Simulation summary

CdAlBiTe (R3m) | PET-OMAD-S (machine-learned potential) | atomic volume 32.9 Å3/atom
Bi8O8Te3S (P4/mmm) | DFT (PBEsol) | atomic volume 19.3 Å3/atom
BrCN (Pmmn), at 8 GPa | HSE06+D3 | atomic volume 16.0 Å3/atom
CdHg₂S₃ (Cc) | DFT (PBEsol) | atomic volume 25.1 Å3/atom
CuIn₅Sr (P4/nmm) | r2SCAN meta-GGA | atomic volume 26.2 Å3/atom
B₂Ba₂O₆Sr (R3̄m) | r2SCAN meta-GGA | atomic volume 15.0 Å3/atom
In4Ni4BiSb3 (P-43m) | r2SCAN-L | atomic volume 20.8 Å3/atom
GaAlN2 (I-42d) | r2SCAN meta-GGA | atomic volume 10.9 Å3/atom
melilite-type CdGe₂OS₆Sr₂ | RPBE | atomic volume 26.1 Å3/atom
NbPd₂Zn (P4/mmm) | r2SCAN meta-GGA | atomic volume 15.0 Å3/atom
Cu₂GdMg (Fm3̄m) | DFT (PBEsol) | atomic volume 17.9 Å3/atom
Au₅CaSi₂ (Immm) | r2SCAN meta-GGA | atomic volume 19.0 Å3/atom
TaSi4C3Ge2 (Cm) | PET-OMAD-S (machine-learned potential) | atomic volume 14.0 Å3/atom
CoPd₂ (I4₁/amd) | r2SCAN meta-GGA | atomic volume 13.9 Å3/atom
C₃Ta₃TiW₂ (P3m1) | PET-OMat-S (machine-learned potential) | atomic volume 13.4 Å3/atom
CoI₃ (C2/m), +0.8% uniaxial strain along [010] | r2SCAN+rVV10 | atomic volume 31.2 Å3/atom
Cu₂GeLi (Fm3̄m) | r2SCAN meta-GGA | atomic volume 12.4 Å3/atom [expt.: volume = 12.78 Å³/atom (diffraction)]
BaBi₂Mn₂ (I4/mmm) | HSE06 hybrid DFT | atomic volume 30.7 Å3/atom
B₄In₂PSb₅ (P3m1), +0.75% biaxial strain in the (0001) plane | rev-vdW-DF2 | atomic volume 22.0 Å3/atom
Li₄PTe (P1̄) | r2SCAN meta-GGA | atomic volume 19.9 Å3/atom
empressite (AgTe) | SCAN (remark: it relaxed far from the starting structure) | atomic volume 26.0 Å3/atom [expt.: volume = 25.74 Å³/atom (diffraction)]
CsCuRu2O8 (R-3) | r2SCAN+U | atomic volume 16.9 Å3/atom
Hf3Ni2Pd2As4 (Pm) | r2SCAN meta-GGA | atomic volume 16.8 Å3/atom
CdCl₆GeK₂ (R3) | r2SCAN+SOC | atomic volume 27.5 Å3/atom